Compound; Space group; measured; Method; Result
monoclinic HfAgGeO5; C2/c; -; r2SCAN shifted to the HSE06 gap; "computed E_onset − Eg 0.12 eV; direct absorption edge (α = 10 μm⁻¹) 2.26 eV; α_dir(589 nm) 0.00 per μm; ideal solar conversion efficiency of a 0.5 micron thick PV cell without phonon-assisted absorption 13.5 %"
hexagonal Sn5Ba; P6/mmm; Debye temperature = 182.5 K (hexagonal, AlB2-derived variant, single crystal, calorimetric, relaxation heat capacity); HSE06+D3; T_Debye 204 K
monoclinic NiBa2Sb2; C2/m; -; r2SCAN+rVV10; Fermi-level density of states g(EF) in the presence of SOC 0.61 per eV per atom
GaNH2; P3m1; -; r2SCAN+rVV10; "electric field gradient Vzz at Ga -5.92 ×10²¹ V/m²; Ga quadrupolar asymmetry parameter ηQ 0.00; absolute value of the nuclear quadrupole coupling constant of gallium 24.5 MHz; position of the highest-frequency peak in the gallium NQR spectrum 12.2 MHz; electric field gradient Vzz at N 2.66 ×10²¹ V/m²; N quadrupolar asymmetry parameter ηQ 0.00"
trigonal PuInMnCl6; P-31c; -; r2SCAN+U; "average Bader charge of Mn 1.46 e; average Bader charge of In 0.85 e; average Bader charge of Pu 2.07 e; average Bader charge of Cl -0.73 e"
trigonal TaSnLaO6; P312; -; r2SCAN+rVV10; computed smallest valence-to-conduction band separation at the same k-point 4.19 eV
triclinic C15H17NO2S; P-1; -; r2SCAN+rVV10; "electric field gradient Vzz at N -9.50 ×10²¹ V/m²; N quadrupolar asymmetry parameter ηQ 0.35; absolute value of the nuclear quadrupole coupling constant of nitrogen 4.70 MHz; position of the highest-frequency peak in the nitrogen NQR spectrum 3.94 MHz; electric field gradient Vzz at S 3.72 ×10²¹ V/m²; S quadrupolar asymmetry parameter ηQ 0.34"
triclinic CrIn2F6; P-1; -; r2SCAN+U; "B/G ratio 2.11; longitudinal sound velocity 3.97 km/s; transverse sound velocity 2.14 km/s; average speed of sound 2.39 km/s; T_Debye 295 K; theoretical minimum κL 0.79 W/m·K"